First-principles data

Calculations on W2InScN6 (space group Pm, no. 6) (-1% biaxial strain in the (100) plane) with HSEsol yield a lowest zone-centre optic mode frequency (negative when imaginary) of 57.25 1/cm.
With r2SCAN, we obtain for SrBa3N2F2 (space group Cm, no. 8) an average electron effective mass of 0.62 m_e.
With r2SCAN, we obtain for TiAlCuS4 (space group Imma, no. 74) an average volume per atom of 18 Å^3/atom.
With r2SCAN with HSE06 band edges, we obtain for a substitutional rhodium impurity at the zinc site in ZnO a (3+/2+) level relative to the valence band maximum of 0.25 eV, a (3+/2+) level's depth below the conduction band minimum of 2.28 eV, a (2+/+) level relative to the valence band maximum of 1.12 eV and a (2+/+) level's depth below the conduction band minimum of 1.41 eV.
Calculations on La2LuAlS6 (space group R3) with r2SCAN yield an average electron effective mass of 0.92 m_e.
Calculations on a dilute Cu solute in YB6 (space group Pm-3m) with r2SCAN (remark: it replaces Y) yield a solution energy at the solubility limit of 0.84 eV and a change in volume on solute incorporation of 4.4 Å³ per solute atom.
With r2SCAN+rVV10, we obtain for cubic PbSe (111) grown on orthorhombic Ag5SbS4 (010) a work of separation of 0.32 J/m^2, a smallest cross-interface atomic separation of 3.03 Å and an interface dipole barrier of -0.64 eV.
With r2SCAN+rVV10 with HSE06 band edges, we obtain for P on In's site in In4As3P (space group P-43m) (remark: further charges may be stable) a (2+/+) level relative to the valence band maximum of 0.56 eV and a (2+/+) level's depth below the conduction band minimum of 0.09 eV.
With r2SCAN, we obtain for CsRb4K3F8 (space group R-3m) an average electron effective mass of 0.50 m_e.
With HSE06, we obtain for SrEu2(AsO4)2 (space group R-3m) a computed energy gap of 2.4 eV.
With r2SCAN+U, we obtain for Ti2NiO5 (space group Cmcm, no. 63) an average electron effective mass of 2.90 m_e.
Calculations on InAgBa2 (space group P4/mmm, no. 123) with r2SCAN yield a DOS at the Fermi level of 0.57 per eV per atom.
Calculations on a (100)-oriented surface of Zn3Zr3N (space group Fd-3m, no. 227) (terminated by a half layer of Zr over Zr) with r2SCAN yield a vacuum work function of 3.2 eV.
Calculations on TaGaBa2O6 (space group Fm-3m, no. 225) with r2SCAN yield a maximum phonon frequency of 789 1/cm, an average phonon frequency ⟨ω⟩ of 308 1/cm, an equivalent Debye temperature for the first phonon frequency moment of 592 K, a max. phononic bandgap width of 99 1/cm, a ZPE of 57.4 meV/atom and a gravimetric heat capacity at constant volume (298 K) of 0.326 kJ/(kg K).
With r2SCAN, we obtain for Ga3Co2Ba (space group Cmcm, no. 63) a largest spin magnetic moment in an atom-centered sphere of 1.54 μ_B and an altermagnetic stabilisation energy, min E_other − min E_AM of -272 meV per magnetic atom.
With r2SCAN+rVV10, we obtain for Zr-Ti-Nb-Te-O glass (cation ratio Zr:Ti:Nb:Te = 64:8:6:22) (remark: a learned potential made the glass) a mass per unit volume of 5.29 g/cm³.
With r2SCAN, we obtain for Ca5SrTe6 (space group C2/m, no. 12) a lowest zone-centre optic mode frequency (negative when imaginary) of 72.42 1/cm, a mean κ_lat (T = 300 K) of 6.012 W/m·K and a κ_l,avg (300 K, no isotope scattering) of 6.150 W/m·K.
With PBEsol, we obtain for CuIrZrMg (space group F-43m, no. 216) a lowest zone-centre optic mode frequency (negative when imaginary) of 109.6 1/cm.
With r2SCAN, we obtain for GaCa6Ge2 (space group Immm, no. 71) an interstitial electron count per f.u. of 0.55.
Calculations on an oxygen-site vacancy in Hf3O3N2 (space group Cm, no. 8) (site 2a at 0.91 0 0.82) with r2SCAN with HSE06 band edges yield a FWHM at 300 K of the luminescence from electron capture by a centre of charge +2 of 0.60 eV.
With r2SCAN, we obtain for AgAuZn2 (space group Cm) an imaginary dielectric function ε_2 (interband only) at 0.5 eV of 56, an imaginary dielectric function ε_2 (interband only) at 0.75 eV of 30, an imaginary dielectric function ε_2 (interband only) at 1 eV of 27, an imaginary dielectric function ε_2 (interband only) at 1.25 eV of 21, an imaginary dielectric function ε_2 (interband only) at 1.5 eV of 19 and an imaginary dielectric function ε_2 (interband only) at 2 eV of 13.
Calculations on anti-ReO3 Cu3N with HSE06 yield an a-axis lattice constant of 3.818 Å, a theoretical density of 6.105 g/cm³ and a ⟨d_NN⟩ of 1.909 Å. When it is measured, a = 3.8 Å (cubic) and the density is 5.84 g/cm³ (D0_9).
Calculations on BaTlNaCl6 (space group P312, no. 149) with r2SCAN+rVV10 yield a zz component of the Ba electric-field-gradient tensor in its principal axis system of -0.87 ×10²¹ V/m², an asymmetry parameter η of the Ba EFG tensor of 0.00, a magnitude of the Ba quadrupole coupling constant of 4.97 MHz, a maximum barium nuclear quadrupole resonance (NQR) frequency of 2.48 MHz, a zz component of the Cl electric-field-gradient tensor in its principal axis system of 13.2 ×10²¹ V/m² and an asymmetry parameter η of the Cl EFG tensor of 0.25.
With r2SCAN+D3(BJ)-ATM, we obtain for SnZnAg2S4 (space group Pc, no. 7) a computed E_g^dir of 1.089 eV.
Calculations on NdCo2Si2 (space group I4/mmm) with r2SCAN yield an average volume per atom of 15 Å^3/atom. When it is measured, the volume is 15.54 Å³/atom (diffraction).
Calculations on TcAgH2Cl8 (space group P-1, no. 2) with r2SCAN+rVV10 yield an average electron effective mass of 2.20 m_e.
Calculations on GaHg2CuS4 (space group I-42m, no. 121) with HSE06 yield an enthalpy of formation of -0.5 eV atom⁻¹.
With r2SCAN+rVV10, we obtain for PtRb2Sb2 (space group Cmcm, no. 63) an electron m* (∥ a) of 0.13 m_e, an effective mass of electrons along the crystallographic c axis of 0.93 m_e and an effective electron mass in the b direction of 3.8 m_e.
With r2SCAN, we obtain for PdRhLaGe2 (space group P4/nmm, no. 129) a 4d orbital population per Pd atom (occupied states) of 9.2, an occupied Pd 4d band center relative to the Fermi level of -3.84 eV, a 4s orbital population per Ge atom (occupied states) of 1.4, an occupied Ge 4s band center relative to the Fermi level of -8.95 eV, a 4p orbital population per Ge atom (occupied states) of 2.7 and an occupied Ge 4p band center relative to the Fermi level of -3.36 eV.
Calculations on Rb5Nb2S4Cl9 (space group Immm) with r2SCAN+rVV10 yield a distance to the convex hull of 0.0 meV/atom, an atomization energy per atom of 3.90 eV atom⁻¹ and a theoretical density of 3.24 g/cm³.
With r2SCAN + SOC, we obtain for ZnP4 (space group P4_12_12, no. 92) (remark: The undoped crystal's own electrons and holes change the coefficient by 10 μV/K or more up to 10¹⁸ per cm³ at 900 K, and the second set's often at heavier doping and lower temperature too. Those values hang on the gap, and on giving electrons and holes the same relaxation time. r2SCAN usually makes a gap too narrow. HSE06 gives these bands a gap of 1.55 eV) a ratio of electrical conductivity to relaxation time at 600 K without doping of 0.00031 ×10¹⁸ per Ω m s and a ratio of electrical conductivity to relaxation time at 900 K without doping of 0.021 ×10¹⁸ per Ω m s.
With r2SCAN + SOC, we obtain for ordered SbTe0.5S2.5 (space group Cmcm, no. 63) (remark: The undoped crystal's own electrons and holes change the coefficient by 10 μV/K or more up to 10¹⁹ per cm³ at 600 K and up to 10²⁰ at 900 K, and the second set's often at heavier doping and lower temperature too. Those values, of which some even have their sign reversed, hang on the gap, and on giving electrons and holes the same relaxation time. r2SCAN usually makes a gap too narrow) a σ_c/τ (undoped, 300 K) of 0.00039 ×10¹⁸ per Ω m s, a σ_c/τ (undoped, 600 K) of 0.054 ×10¹⁸ per Ω m s and a σ_c/τ (undoped, 900 K) of 0.30 ×10¹⁸ per Ω m s.